First-principles data

According to HSE06+D3, As2Se2S (Cc) has a formation energy per atom of -0.08 eV atom⁻¹.

According to a learned potential, on a structure that the potential relaxed and DFT didn't, Li2Ag2Bi2NiO8 (P2/m) has a MLIP-relaxed volume (no DFT relaxation) of 14.70 Å³ per atom, a MLFF formation energy E_form of the MLFF-optimised structure without DFT re-optimisation of -1.030 eV atom⁻¹ and a MLIP energy above competing phases (MLIP-relaxed structure, no DFT relaxation) of 72 meV/atom.

At the r2SCAN meta-GGA level, YAgS2 (P3m1) shows a calculated density of 4.64 g/cm3, an energy above the convex hull of competing phases of 8 meV/atom and an energy of cohesion of 4.78 eV atom⁻¹.

At the r2SCAN meta-GGA level, Na5PrW4O16 (P2/m) shows an average volume per atom of 14.3 Å³ per atom.

According to HSE06+D3, Cs2O (P-3m1) has a theoretical minimum direct energy gap of 3.09 eV, a calculated density of 5.02 g/cm3 and an energy above the convex hull of competing phases of -148 meV/atom. As measured, Cs2O (R-3m) has a smallest direct gap of 2.2 eV (powder, 4.2 K, optical absorption). As measured, Cs2O (hexagonal, R-3m) has a density of 4.65 g/cm³ (298 K).

At the PET-OMat-S (machine-learned potential) level, wurtzite BN (biaxially strained by -1% in the (10-10) plane) shows a lowest zone-center optical phonon frequency (negative if imaginary) of 454.2 cm-1, a direction-averaged lattice contribution to the thermal conductivity at 300 K of 700.7 W/m·K, a lattice contribution to the thermal conductivity normal to the c axis at 300 K of 725.5 W/m·K, a c-axis component of the lattice thermal conductivity tensor at 300 K of 651.3 W/m·K and an orientation-averaged phonon thermal conductivity at 300 K for isotopically pure material of 1283 W/m·K. In experiments on unstrained BN (cubic, F-43m), the thermal conductivity is 6 W/(cm K) (polycrystal). In experiments on unstrained BN (h-BN, P63/mmc), the thermal conductivity is 602 W/(m K) (in the basal plane, 298 K, trilayer, uncertainty 247). In experiments on unstrained BN (hexagonal (α-BN), P63/mmc), the thermal conductivity is 2.9 W/(m K) (along c).

At the DD-r²SCANH with spin-orbit coupling level, K3PdH3 (P4/mbm) shows a theoretical bandgap of 3.55 eV.

At the r2SCAN meta-GGA level, Li2NiH4 (I4/mmm) shows a formation energy per atom of -0.34 eV atom⁻¹.

At the r2SCAN meta-GGA level, TiTaCu2 (Pmmm) shows an electronic density of states near the Fermi level (within about 0.2 eV) of 0.893 states/eV per atom, a Fermi velocity averaged over the Fermi surface of 3.978 10⁵ m/s, a VRH shear modulus G of 52.71 GPa, an E_VRH of 142.8 GPa, a direction-averaged ωp of 5.962 eV and a bulk resistivity × MFP, directional mean of 6.968 10⁻¹⁶ Ω m².

At the r²SCAN+rVV10 fit to orders, Monte Carlo level, CrWF6 (R-3) shows a Curie temperature from energy mapping of 111 K.

According to r2SCAN meta-GGA, Hf3Pd2 (I4/mmm) (no spin) has an elastic shear modulus of 41 GPa and an elastic modulus (E) of 111 GPa.

According to HSE06 hybrid DFT, Rb2NaTlF6 (Fm-3m) has a theoretical bandgap of 5.69 eV.

At the DFT (PBE) level, TiMo3 (P4/mmm) shows a theoretical bandgap of 0.00 eV.

According to r2SCAN meta-GGA, Mn2NiGaC (P4/mmm) has a formation energy per atom of -0.13 eV atom⁻¹.

At the r²SCAN+rVV10 level, Cs2AgYCl6 (Fm-3m) shows a calculated density of 3.74 g/cm3, an energy above the convex hull of competing phases of -17 meV/atom and an energy of cohesion of 3.93 eV atom⁻¹.

According to r2SCAN meta-GGA, Mn5FeSn2 (Amm2) has a formation energy per atom of -0.03 eV atom⁻¹.